Simulation summary

crystal, space group, functional, isochoric heat capacity (50 K) [J/(mol K)], isochoric heat capacity (100 K) [J/(mol K)], isochoric heat capacity (200 K) [J/(mol K)], isochoric heat capacity (298 K) [J/(mol K)], isochoric heat capacity (600 K) [J/(mol K)], isochoric heat capacity (1000 K) [J/(mol K)], expt.
alpha-BeBr₂, -, r²SCAN+rVV10, 27.3, 42.3, 57.3, 64.8, 72.0, 73.8, heat capacity 69.4 J/(mol K) (298 K)
ZnF2, Pbcn, r2SCAN, 11.1, 31.8, 55.5, 64.8, 72.0, 73.8, ZnF2 (P42/mnm): heat capacity 65.65 J/(mol K) (298.15 K)
baryte (BaSO₄), -, r2SCAN, 31.2, 57.6, 83.4, 101.4, 129.6, 141.0, "heat capacity 101.8 J/(mol K) (298.15 K, evaluated compilation)"
monoclinic BaCO₃, -, r2SCAN, 25.0, 52.0, 71.5, 83.0, 104.5, 115.5, "BaCO3 (Pnma): heat capacity 86 J/(mol K) (298.15 K, evaluated compilation)"
ZnBa₂S₃, Pnma, r²SCAN+rVV10, 49.2, 97.8, 132.0, 141.0, 147.6, 148.8, -
tetragonal LaOCl, -, r2SCAN, 17.1, 39.6, 59.4, 66.6, 72.6, 74.1, -
Sr₆N₂Te₃, R3̄c, r²SCAN+rVV10, 114, 192, 243, 258, 271, 273, -
monoclinic Lu₂O₃, C2/m, r2SCAN, 21.5, 47.5, 83.0, 101.0, 117.5, 122.0, Lu2O3 (Ia-3): heat capacity 101.8 J/(mol K) (298.15 K)
C₆H₆N₂O₈U, Pc, r²SCAN+rVV10, 58, 124, 212, 276, 405, 478, -
CaSr₂As₂, Ibam, r²SCAN+rVV10, 52.5, 93.0, 115.0, 120.0, 123.5, 124.5, -
Ba2AgPtO6, I4/m, r2SCAN, 61, 121, 186, 214, 239, 246, -
aluminogermanate sodalite Al₃Na₄Ge₃O₁₂Br, -, r2SCAN, 83, 198, 340, 419, 520, 552, -
BeNa₂B₂O₅, C2/c, r2SCAN, 21, 62, 116, 152, 208, 232, -
ordered HgGeAs₁.₅P₀.₅, C2, r²SCAN+rVV10, 36.4, 63.6, 86.4, 93.2, 98.0, 99.2, -
SrBiO₅As, P1̄, r2SCAN, 38.4, 81.6, 130.4, 156.0, 184.8, 193.6, -
RbCON₄H, P1̄, r2SCAN, 41.6, 64.8, 84.0, 102.4, 147.2, 173.6, -
BaCaSi, P4/nmm, r2SCAN, 29.1, 52.5, 67.8, 71.4, 74.1, 74.4, -
CuCa₂O₂Cl₂, I4/mmm, r2SCAN, 32.2, 88.2, 136.5, 154.0, 168.7, 172.2, -
KHoC₂O₆, C2/c, r2SCAN, 40, 91, 136, 161, 207, 230, -
LiClO4·H2O, C2/c, r2SCAN, 28.8, 63.0, 105.3, 133.2, 176.4, 197.1, -
Ca2Zn2P3, C2/m, r2SCAN, 37.1, 95.9, 145.6, 160.3, 170.8, 172.9, -
IrCr₃N, Pm3̄m, r2SCAN, 24.0, 59.5, 91.0, 104.5, 118.5, 122.5, -
Cr₄AlCuTe₈, F4̄3m, r²SCAN+rVV10, 122, 234, 311, 330, 344, 347, -
WNiDyNaO₆, P2₁, r²SCAN+U, 30, 84, 156, 194, 232, 243, -
Ba2Fe2OSe2F2, I4/mmm, r2SCAN, 67.5, 141.3, 194.4, 209.7, 220.5, 223.2, -
sigma-Ta2Al, P42/mnm, r2SCAN, 20.1, 43.5, 62.7, 68.7, 73.2, 74.1, -
VAg₃Se₄, P4̄3m, r²SCAN+rVV10, 79.2, 136.8, 177.6, 188.8, 196.8, 198.4, -
C₂H₆MnO₆P₂, P1̄, r²SCAN+rVV10, 32, 82, 150, 199, 296, 352, -
Heusler SnTiCo₂, -, r2SCAN, 17.2, 54.4, 84.4, 92.4, 98.0, 99.2, -
LiLaO2, P21/c, r2SCAN, 12.0, 35.2, 67.6, 82.0, 94.8, 98.0, -
IrSbS₄, C2/m, r²SCAN+rVV10, 23.4, 64.2, 114.6, 132.0, 145.2, 148.2, -
CaSiF₆, R3̄, r2SCAN, 32.0, 66.4, 120.0, 151.2, 184.0, 193.6, -